Calculated properties

We ran r2SCAN, Reuss's bound at 300 K on FeSi-type MnSi and found that its bulk modulus in the Reuss approximation at T = 300 K from the r2SCAN meta-GGA is 169.5 GPa. Measurements on it find a bulk modulus of 167 GPa (X-ray diffraction in a diamond anvil cell). We ran r2SCAN, Reuss's bound at 300 K on MgZn4Te5 in I-4 and found that its bulk modulus in the Reuss approximation at T = 300 K from the r2SCAN meta-GGA is 45.4 GPa. We ran r2SCAN, Reuss's bound at 300 K on Sc5Pd2Ga5 in Immm and found that its bulk modulus in the Reuss approximation at T = 300 K from the r2SCAN meta-GGA is 92.4 GPa.